DFT results

At the LDA level, AlPt (P4/mmm) shows a density of states within about 0.2 eV of the Fermi level of 0.326 states/eV per atom and a mean Fermi velocity of 10.28 10⁵ m/s.
At the r²SCAN level, SrGa2(P2O7)2 (P-1) shows an electron density of states mass of 0.51 m_e, an effective density of conduction states at 300 K of 9e+18 per cm³, a distance to the next conduction band of 1.73 eV, a hole mass of 5.2 m_e, a hole density of states mass of 6.8 m_e and an effective density of valence states at 300 K of 4.4e+20 per cm³.
At the r²SCAN level, CdZnS2 (Pna21) shows a mean phonon frequency (Cd) of 100 cm-1, a mean phonon frequency (Zn) of 147 cm-1 and a mean phonon frequency (S) of 261 cm-1.
At the r2SCAN + spin-orbit coupling level, HgCr2O4 (Fd-3m) shows an orbital moments (spins along a, Hg) of -0.002 μB and an orbital moments (spins along a, Cr) of -0.028 μB.
At the r²SCAN level, Sr2MnO3S (P4/nmm) shows a volume of 15.0 Å³ per atom.
At the BEEF-vdW level, NaBrF2 (P63/mmc) shows a mean electron effective mass of 0.89 electron masses.
At the r2SCAN+rVV10 level, Nb2PdSe6 (C2/m) shows a spin polarisation of the current, negative for the minority spin of 0.00 %, a root-mean-square Fermi velocity of 4.05 10⁵ m/s, a lowest plasma frequency of any direction of 0.44 eV, a resistivity times mean free path of 64.1 10⁻¹⁶ Ω m², a resistivity times mean free path, along the best axis of 26.7 10⁻¹⁶ Ω m² and a resistivity times mean free path, along the worst axis of 804.0 10⁻¹⁶ Ω m².
At the HSE06 with r2SCAN's spin-orbit shift level, monolayer antimonene stacked on monolayer SnS2 (remark: unreliable, as it has next to no gap) shows a calculated lower sheet's gap of 2.457 eV and a calculated upper sheet's gap of 1.466 eV.
According to HSE06 + spin-orbit coupling, the junction between Ga0.4375In0.5625P and GaSb0.375P0.625, coherently strained to (001)-oriented In0.0625Al0.9375P has a hole barrier from the first layer into the second of -0.862 eV, a calculated first layer's gap of 1.890 eV and a calculated second layer's gap of 0.996 eV.
According to r²SCAN, BaBi(PO4)2 (P-3) has a quadrupole coupling size (Bi) of 105 MHz, a highest NQR line (Bi) of 17.4 MHz, a field gradient Vzz (P) of -2.13 ×10²¹ V/m² and a field gradient's asymmetry (P) of 0.00.
According to PBEsol, zinc-blende InP (F-43m) has an elastic constant C33 of 94.6 GPa, an elastic constant C44 of 43.1 GPa and an elastic constant C66 of 43.1 GPa. In experiments on it, the C44 is 44.2 GPa (zinc blende, 300 K).
According to HSE06, La2BCl (R-3m) has a formation energy of -0.95 eV per atom.
At the r2SCAN+rVV10 shifted to the HSE06 gap level, CaSn2O3 (Pnma) shows a calculated onset above band gap of 0.40 eV, an onset of direct absorption at 10 per μm of 2.98 eV, a direct absorption at 589 nm of 0.00 per μm and an efficiency of an ideal solar cell 0.5 μm thick by direct absorption of 12.3 %.
At the r²SCAN level, AgTaO3 (R-3) shows a mean on site force constant (Ag) of 44 N/m, a mean on site force constant (Ta) of 515 N/m and a mean on site force constant (O) of 220 N/m.
At the PBEsol level, zincblende CdS (F-43m) ((110) plane strained biaxially by -1%) shows a volume of 24.6 Å³ per atom. Measurements on unstrained CdS (F-43m) find a volume of 24.81 Å³/atom (diffraction).
According to PBEsol, Cs2ThAu2Te4 (C2/m) has a lowest optical phonon at the zone centre (negative if imaginary) of 19.28 cm⁻¹.